Researchers measured LuF3 (orthorhombic beta-YF3 type, Pnma, 16 atoms per cell, 293 K, Pnma setting, X-ray diffraction) and found that its conventional cell volume is 186 Å³. When B2W (P63/mmc, Z = 4, polycrystal, powder XRD) is measured, the conventional cell volume is 107 Å³. Researchers measured BaF2 (Fm-3m, 12 atoms per cell) and found that its conventional cell volume is 238 Å³. Researchers measured NiAs2 (Pnnm, 6 atoms per cell, powder) and found that its conventional cell volume is 98 Å³. When FePd3 (AuCu3 type, Pm-3m, Z = 1, partially ordered, 9% Pd on Fe sites, X-ray powder diffraction) is measured, the conventional cell volume is 57 Å³. Researchers measured Ca6FeN5 (P63/mcm, Z = 2) and found that its conventional cell volume is 415 Å³. When CuH6C4O6 (P21/c, Z = 2, 293 K, diffraction) is measured, the conventional cell volume is 329 Å³. When Al4C3 (9R, R-3m, hexagonal axes, Z = 3, X-ray diffraction) is measured, the conventional cell volume is 239 Å³. Researchers measured EuGePt (P213, Z = 4, diffraction) and found that its conventional cell volume is 281 Å³. Researchers measured NbSiAs (P4/nmm, Z = 2) and found that its conventional cell volume is 96 Å³. Researchers measured CaO (sodium chloride structure, Fm-3m, 8 atoms per cell, 298 K) and found that its conventional cell volume is 111 Å³. Researchers measured Fe(SbO2)2 (P42/mbc, 28 atoms per cell, 300 K, X-ray powder diffraction) and found that its conventional cell volume is 437 Å³. Researchers measured Pt2Sn3 (D5_b, P63/mmc, Z = 2) and found that its conventional cell volume is 211 Å³. When TiAg (P4/mmm, 2 atoms per cell, diffraction) is measured, the conventional cell volume is 34 Å³. Researchers measured TmNi2B2C (I4/mmm, 12 atoms per cell, diffraction) and found that its conventional cell volume is 130 Å³. When BaLiF3 (cubic inverse perovskite, Pm-3m, 5 atoms per cell, powder, diffraction) is measured, the conventional cell volume is 64 Å³. Researchers measured CoTi (CsCl type, Pm-3m, 2 atoms per cell) and found that its conventional cell volume is 27 Å³. Researchers measured ZnS (wurtzite, P63mc, Z = 2) and found that its conventional cell volume is 81 Å³. Researchers measured Li2Pt3B (P4332, 24 atoms per cell) and found that its conventional cell volume is 308 Å³. When EuO (NaCl type, Fm-3m, 8 atoms per cell, 298 K) is measured, the conventional cell volume is 136 Å³. When Th2Zn (I4/mcm, Z = 4, diffraction) is measured, the conventional cell volume is 328 Å³. When NbP (non-centrosymmetric tetragonal, I41md, Z = 4, 300 K, powder XRD) is measured, the conventional cell volume is 127 Å³. Researchers measured MoB2 (C32, P6/mmm, 3 atoms per cell, 75 at% B) and found that its conventional cell volume is 25 Å³. When In2Te3 (α, ordered sphalerite type, F-43m, Z = 36) is measured, the conventional cell volume is 6230 Å³.